DFT results

Task: estimate the DFT (r2SCAN) result for YVO4 (I41/amd) (temperature: 300).
Answer: largest principal value of the r2SCAN BTE lattice thermal conductivity tensor at 300 K 11.29 W/m-K, mean κ_lat at 300 K with no phonon–isotope scattering (r2SCAN phonon BTE) 9.19 W/m-K, four-phonon (4ph) share of scattering among the phonons responsible for heat transport at 300 K from the Peierls–Boltzmann equation in r2SCAN 8 % and phonon mean free path at which the normalized cumulative κ_L reaches 0.5 (BTE with r2SCAN, T = 300 K) 23.8 nm

Task: estimate the PET-OMat corrected by r²SCAN result for UTiO5 (C2/c) (temperature: 1200).
Answer: average linear CTE (300–1200 K, MD with a DFT-corrected MLIP) 7.3 ppm/°C, max-to-min spread Δα of the lattice-parameter expansion coefficients between 300 and 1200 K in MD simulations using a DFT-corrected interatomic potential 1.7 ppm/°C and magnitude of the mean linear thermal expansion coefficient from 300 to 1200 K 7.3 ppm/°C

Q: What does DFT (PBEsol) give for PtCoO2 delafossite (+1.5% isotropic strain within the (0001) plane) (remark: doubtful)?
A: The Drude plasma energy ħω_p along the c axis is 0.074 eV, the product of resistivity and electron mean free path, averaged over directions is 22.14 10⁻¹⁶ Ω m² and the c-axis resistivity–mean free path product is 77350 10⁻¹⁶ Ω m².

Task: estimate the DFT (PBE) result for L11 PtCu (R-3m) (pressure: 6 GPa).
Answer: density of electronic states g(E) within roughly 0.2 eV on either side of the Fermi level 0.416 states/eV per atom and Fermi velocity averaged over the Fermi surface 7.549 10⁵ m/s

Q: What does hybrid DFT (HSE06) give for LiBeAs (P4/nmm)?
A: The E_f is -0.57 eV per atom.

Q: What does PBE+D3 give for GaAlBP3 (P3m1)?
A: The average volume per atom is 17.5 A^3/atom.

Task: estimate the DFT (PBEsol) result for white tin (Sn) (pressure: 2 GPa).
Answer: (V − V_0)/V_0 -3.219 %

Task: estimate the DFT (r2SCAN) result for HfTiCo4Si2 (P4/mmm).
Answer: mass density 8.73 g/cm^3, E_hull (compound itself excluded from the hull) 43 meV per atom, atomization energy per atom 5.53 eV per atom and Fermi-level density of states 0.18 per eV per atom

Q: What does DFT (r2SCAN) give for SrIr2As2 (I4/mmm) (wavelength: 633, thickness: 10)?
A: The b* value is 3, the metric chroma (C*) is 6, the flat-surface absorptance averaged over the solar spectrum is 53 %, the luminous transmittance in daylight (10 nm film) is 36 %, the photon-energy span of the hyperbolic band is 0.00 eV and the absolute reflectance anisotropy between polarizations at 633 nm is 1 points.

Task: estimate the DFT (r2SCAN) result for Pd2B (Pnnm).
Answer: mass density 9.76 g/cm^3, E_hull (compound itself excluded from the hull) -32 meV per atom, atomization energy per atom 5.07 eV per atom and Fermi-level density of states 0.26 per eV per atom
Measurements on Pd2B (Pnnm) find a density of 9.93 g/cm³ (orthorhombic, theoretical density).

Q: What does r²SCAN+rVV10 give for Li3TlCl6 (C2/m)?
A: The min. optical phonon freq. is 68 cm^-1, the highest phonon frequency at Γ with the non-analytical term correction is 361 cm^-1, the total width Δω of the hyperbolic spectral ranges is 138 cm^-1 and the lowest IR-active phonon frequency is 68 cm^-1.

Task: estimate the GFN1-xTB (tight binding) result for GeC (R-3m) (+2.4% isotropic strain within the (0001) plane).
Answer: average volume per atom 13.4 A^3/atom

Q: What does DFT (r2SCAN) give for LiSr2Mg (Fm-3m)?
A: The mass density is 2.27 g/cm^3, the E_hull (compound itself excluded from the hull) is 27 meV per atom, the atomization energy per atom is 1.73 eV per atom and the Fermi-level density of states is 1.02 per eV per atom.

Q: What does a calculation of effective masses (r²SCAN on HSE06's structure, without spin-orbit coupling) give for Ca6SiN2Se (Cmmm)?
A: The average effective mass of holes is 0.34 m_0, the m*_DOS,e is 0.36 m_0, the m*_e along the lightest axis is 0.18 m_0, the maximum directional electron effective mass is 0.89 m_0, the interband spacing to the next-higher band at the electron band edge is 0.13 eV and the density of states effective mass of holes m_dh is 0.43 m_0.

Task: estimate the DFT (r2SCAN) result for Lu(SeO3)F (P21/m).
Answer: static relative permittivity 7.7

Task: estimate the HSE03 result for a sheet of MnBi2Te4 (two layers, turned 180°, Te over Te).
Answer: largest on-site spin moment 4.433 μB

Task: estimate the DFT (PBE) result for Ir.
Answer: average volume per atom 14.5 A^3/atom
In the lab, it shows a volume of 14.15 Å³/atom (diffraction).

Task: estimate the PBE0@PBE result for ordered Mg0.5Zn0.5Se (P63mc).
Answer: computed band-gap energy 3.39 eV

Task: estimate the hybrid DFT (HSE06) result for ZrSe2I2 (C2/m).
Answer: computed min. direct gap 1.95 eV

Task: estimate the DFT (r2SCAN) result for Co7Ge (Cmmm).
Answer: mass density 8.94 g/cm^3, atomization energy per atom 4.62 eV per atom and Fermi-level density of states 0.84 per eV per atom

Task: estimate the DD-r²SCANH with spin-orbit coupling result for Cs2LiRhBr6 (P-3m1).
Answer: difference between the lowest direct and fundamental band gaps (E_dir − E_g) in DD-r2SCANH 0.02 eV

Q: What does DFT (r2SCAN) give for LiBaSF (P4/nmm)?
A: The electronic contribution to the dielectric constant from r2SCAN is 3.59.

Task: estimate the r²SCAN+rVV10 result for TaSiCl8 (C2/m).
Answer: mass density 3.08 g/cm^3, E_hull (compound itself excluded from the hull) 15 meV per atom and atomization energy per atom 3.92 eV per atom

Task: estimate the DFT (r2SCAN) result for Ra2ZnF6 (Fm-3m).
Answer: E_f -3.57 eV per atom

Task: estimate the r²SCAN+rVV10 with independent particles and r²SCAN+rVV10's gap, at long wavelengths result for KCaAs (P4/nmm).
Answer: Δn(ω→0) in the IPA 0.049 and long-wavelength refractive index (IPA) 2.42

Q: What does PET-MAD-S 1.6 (machine-learned potential) give for HfZr3N4 (P-6m2)?
A: The G_Hill is 169.6 GPa, the Young's modulus (Voigt–Reuss–Hill average) is 410.2 GPa, the elastic stiffness constant C11 is 473.4 GPa, the elastic stiffness constant C12 is 102.7 GPa, the elastic stiffness constant C13 is 111.0 GPa and the elastic stiffness constant C33 is 523.2 GPa.

Q: What does DFT (PBEsol) give for AlSb on GaSb at +1% strain, cation first?
A: The absolute value of the barrier strain is 0.246 %.

Q: What does r²SCAN+rVV10 give for LiAgI2 (P-4m2)?
A: The computed band-gap energy is 2.93 eV.

Task: estimate the r²SCAN+rVV10 result for TlTaSe3 (Cmc21).
Answer: mass density 7.73 g/cm^3, atomization energy per atom 4.48 eV per atom and Fermi-level density of states 0.117 per eV per atom

Q: What does DFT (PBEsol) give for ZrTi2N3 (I4/mmm)?
A: The density of electronic states g(E) within roughly 0.2 eV on either side of the Fermi level is 0.373 states/eV per atom.

Q: What does r²SCAN+U+rVV10 give for Fe2OCl4 (C2/m)?
A: The max. atomic moment is 3.56 μB, the μ_0M is 0.00 T and the energy of the lowest non-ferromagnetic order relative to the ferromagnetic state is -191 meV per magnetic atom.

Q: What does r²SCAN+rVV10 give for UTiPN (P4/nmm)?
A: The E_f is -1.39 eV per atom.